Be (P63/mmc): theory against experiment

Young's modulus
- calculated, DFT (PBEsol): 333.6 GPa
- calculated, optB86b-vdW: 328 GPa
- calculated, BLYP: 320 GPa
- calculated, RPBE: 320 GPa
- calculated, PBE0: 345 GPa
- calculated, rev-vdW-DF2: 322.8 GPa
- calculated, SevenNet-l3i5 (machine-learned potential): 160.9 GPa
- calculated, MS2: 350 GPa
- calculated, DFT-LDA: 353 GPa
- calculated, DFT (PBE): 332.2 GPa
- calculated, HSE06 hybrid DFT: 348 GPa
- calculated, SCAN: 344 GPa
- calculated, PBE+D3: 365 GPa
- calculated, r2SCAN meta-GGA: 348 GPa
- experiment: 312 GPa (single crystal, Hill average of measured single-crystal constants)
- experiment: 310 GPa (wire)
- experiment: 300 GPa (hcp, 293 K)
- experiment: 293 GPa (hcp)

C12
- calculated, DFT-LDA: 31.3 GPa
- calculated, revPBE: 27 GPa
- calculated, DFT (PBEsol): 31.41 GPa
- calculated, rVV10: 29.5 GPa
- calculated, AM05: 29.6 GPa
- calculated, SCAN: 26.1 GPa
- calculated, PBE0: 33.7 GPa
- calculated, r2SCAN+rVV10: 27.5 GPa
- calculated, OFR2: 25.9 GPa
- calculated, DFT (PBE): 31.99 GPa
- calculated, vdW-DF3-opt2: 25.5 GPa
- calculated, r2SCAN meta-GGA: 27.5 GPa
- calculated, HSE06 hybrid DFT: 25.2 GPa
- calculated, revPBE+D3: 32.6 GPa
- experiment: 26.8 GPa (single crystal, 300 K)

Heat capacity at 300 K
- calculated, r2SCAN meta-GGA: 15.41 J/(K mol Be)
- calculated, DFT (PBEsol): 15.69 J/(K mol Be)
- calculated, PET-OMAD-S (machine-learned potential): 15.92 J/(K mol Be)
- calculated, DFT (PBE): 15.79 J/(K mol Be)
- experiment: 16.99 J/(mol K) (heat capacity, 293 K)

C33
- calculated, HSE06 hybrid DFT: 400 GPa
- calculated, rVV10: 398 GPa
- calculated, DFT (PBEsol): 381.5 GPa
- calculated, revTPSS: 388 GPa
- calculated, r2SCAN meta-GGA: 397.3 GPa
- calculated, B3LYP: 385 GPa
- calculated, MACE-MPA-0 (machine-learned potential): 348.8 GPa
- calculated, DFT-LDA: 408 GPa
- calculated, PET-OMat-S (machine-learned potential): 333.9 GPa
- calculated, r2SCAN0: 420 GPa
- calculated, PET-OMAD-S (machine-learned potential): 308.3 GPa
- calculated, HSE06+D3: 445 GPa
- calculated, PBE0: 407 GPa
- calculated, r2SCAN+D3: 422 GPa
- experiment: 336.4 GPa (hcp, single crystal, 298 K)
- experiment: 342.2 GPa (hexagonal, single crystal, 75 K)
- experiment: 336 GPa (hexagonal, single crystal, 298 K, adiabatic)
- experiment: 340.4 GPa (hexagonal, single crystal, 225 K)

Lattice constant c
- calculated, optB86b-vdW: 3.555 Å
- calculated, vdW-DF2: 3.539 Å
- calculated, optB88-vdW: 3.544 Å
- calculated, BLYP: 3.558 Å
- calculated, PBE0: 3.548 Å
- calculated, MS2: 3.547 Å
- calculated, HSE06 hybrid DFT: 3.548 Å
- calculated, r2SCAN meta-GGA: 3.565 Å
- calculated, PBE+D3: 3.495 Å
- calculated, vdW-DF-cx: 3.575 Å
- calculated, DFT-LDA: 3.512 Å
- calculated, OFR2: 3.572 Å
- calculated, DFT (PBEsol): 3.557 Å
- calculated, DFT (PBE): 3.564 Å
- experiment: 3.584 Å (hcp, 298 K, average of several determinations, x-ray diffraction)

C44
- calculated, vdW-DF2: 167 GPa
- calculated, DFT (PBE): 165 GPa
- calculated, HSE06 hybrid DFT: 181 GPa
- calculated, DFT (PBEsol): 166.2 GPa
- calculated, r2SCAN0: 184 GPa
- calculated, PBE0: 182 GPa
- calculated, DFT-LDA: 175 GPa
- calculated, r2SCAN meta-GGA: 174 GPa
- calculated, rVV10: 167 GPa
- calculated, AM05: 166 GPa
- calculated, revPBE+D3: 198 GPa
- calculated, RPBE: 160 GPa
- calculated, OFR2: 167 GPa
- calculated, revTPSS: 169 GPa
- experiment: 163 GPa (single crystal)